Simulation summary

Sc₂Mg₆Zr in P6/mmm, No. 191 / r2SCAN / CIELAB lightness L*: 85 / a* coordinate in CIELAB color space: -5 / b* (CIELAB color): 10 / C*ab: 11
Fr₂Cu₂Cl₅ in Imma, No. 74 / r2SCAN+rVV10 / mean atoms-in-molecules (AIM) basin volume for Fr: 38.2 Å³ / mean atoms-in-molecules (AIM) basin volume for Cu: 14.4 Å³ / mean atoms-in-molecules (AIM) basin volume for Cl: 28.7 Å³
YZr₃ in P6̄m2, No. 187 / r2SCAN / DOS near EF (about ±0.2 eV): 1.044 states/eV per atom / Fermi velocity averaged over the Fermi surface: 2.401 10⁵ m/s / free-carrier plasma energy averaged over all directions: 2.821 eV / free-carrier plasma energy in the ab plane: 3.191 eV / c-axis unscreened plasma energy: 1.872 eV / direction-averaged ρλ: 21.30 10⁻¹⁶ Ω m²
SrAcBi₆ in P4/mmm, No. 123 / r2SCAN+rVV10 / crystal elongation from the Wulff construction: 1 / flatness of the Wulff construction: 1.02 / Wulff area fraction of the main facet family: 35 % / mean surface energy of the equilibrium morphology: 0.618 J m-2 / ΔEf (5 nm particle): -0.418 eV atom⁻¹ / Wulff crystal sphericity: 0.96
FeCo₄Ge₃ in P4/mmm, No. 123 / HSEsol / calculated energy gap: 0.0 eV
hexagonal Ti₅Si₃ / r2SCAN / V/N: 15 Å³/atom [experiment: volume = 15.57 Å³/atom (diffraction)]
Rb₂VOF₅ in I4mm, No. 107 / r2SCAN / average Bader charge of Rb: 0.92 e / average Bader charge of V: 2.49 e / average Bader charge of O: -0.83 e / average Bader charge of F: -0.70 e
amorphous Nb55Si45 oxide / r2SCAN+rVV10 (remark: a learned potential made the glass; the cells have voids) / harmonic vibrational heat capacity per unit mass at 100 K: 0.219 J/(g K) / harmonic vibrational heat capacity per unit mass at 150 K: 0.332 J/(g K) / harmonic vibrational heat capacity per unit mass at 200 K: 0.422 J/(g K) / harmonic vibrational heat capacity per unit mass at 250 K: 0.494 J/(g K) / harmonic vibrational heat capacity per unit mass at 300 K: 0.551 J/(g K) / harmonic vibrational heat capacity per unit mass at 400 K: 0.632 J/(g K)
YSc₃In₂N₆ in P2/m, No. 10 / SevenNet-0+D3(BJ) (machine-learned potential) / lowest optical phonon frequency at Γ (imaginary shown as negative): 117.7 cm⁻¹
MgYPdAg in F4̄3m, No. 216 / HSE06 / DOS near EF (about ±0.2 eV): 0.596 states/eV per atom / Fermi velocity averaged over the Fermi surface: 6.786 10⁵ m/s
Tl₂CdSiTe₄ in I4̄2m, No. 121 / r2SCAN+rVV10 / calculated lowest direct bandgap including spin-orbit interaction: 0.68 eV
La3YO in Pm-3m, (211) surface / r2SCAN+rVV10 / surface energy γ: 1.1 J m-2
La₄Al₁₃ in C2/m, No. 12 / r2SCAN / N(EF): 0.30 per eV per atom
Ta₂ZrCN₂ in P3m1, No. 156 / HSE06 / lowest optical phonon frequency at Γ (imaginary shown as negative): 93.89 cm⁻¹
CaLaMnFeO₆ in Pc, No. 7 / r2SCAN+U / Vzz at the Ca nucleus: -1.96 ×10²¹ V/m² / calcium electric field gradient (EFG) asymmetry parameter: 0.41 / Ca quadrupolar coupling constant CQ (absolute value): 1.93 MHz / highest-frequency Ca NQR line: 0.407 MHz / Vzz at the La nucleus: -9.55 ×10²¹ V/m² / lanthanum electric field gradient (EFG) asymmetry parameter: 0.53
Ca₃AuAl₃Sn₂ in P6̄2m, No. 189 / r2SCAN / shear modulus: 45.1 GPa / Young modulus: 108 GPa / negative ratio of transverse to axial strain: 0.20 / crystallographic density Dx: 5.09 g/cc / hydrostatic bulk modulus: 59.7 GPa / universal anisotropy factor AU: 0.21
NiCoVO₅ in C2/c, No. 15 / r2SCAN+U / crystallographic density Dx: 4.40 g/cc
HfS₂Br₂ in C2/m, No. 12, sheet, 2-layer / HSE06+D3 / energy of cleavage: 0.2 J m-2
Ag₂CdSnTeS₂Se in Cm, No. 8 / r2SCAN / median of the optical transition energies: 4.004 eV / E_mix (ref. Ag₂CdSnS₃Se and Ag₂CdSnTe₃Se, both Cm): 14.88 meV atom⁻¹
La₂AgScSe₅ in Cmc2₁, No. 36 / r2SCAN + spin-orbit coupling / hole-band spin splitting: 0.00 meV / spin-splitting parameter α of the valence band: 0.09 eV Å / conduction-band spin splitting: 0.00 meV / conduction-band spin-splitting coefficient α: 0.10 eV Å
Sr₃O₂I₂ in C2/m, No. 12 / HSE06 / calculated smallest direct band-gap energy Eg,dir: 4.13 eV / calculated Eg^SOC: 4.08 eV / calculated lowest direct bandgap including spin-orbit interaction: 4.08 eV
ZrSnS₂Se₂ in C2/m, No. 12, Pt_Sn, 1 of 6 replaced / r2SCAN0 / calculated maximum bandgap in the neighbourhood of the Fermi energy: 1.563 eV / calculated E_gap (HOMO-LUMO): 1.563 eV
InGaAs (In content 12.5%)/AlAsP (P content 68.75%) heterostructure, pseudomorphic on GaAs(001) / HSE06 + spin-orbit coupling / conduction-band edge of the second layer above that of the first layer: -0.0509 eV / valence-band edge of the first layer above that of the second layer: 0.842 eV / calculated Eg(first layer): 1.09 eV / calculated Eg(second layer): 1.88 eV
EuV(PO₄)₂ in C2/m, No. 12 / r2SCAN+U / Vzz at the V nucleus: -5.04 ×10²¹ V/m² / vanadium electric field gradient (EFG) asymmetry parameter: 0.80 / V quadrupolar coupling constant CQ (absolute value): 6.34 MHz / highest-frequency V NQR line: 1.27 MHz / Vzz at the P nucleus: -1.65 ×10²¹ V/m² / phosphorus electric field gradient (EFG) asymmetry parameter: 0.26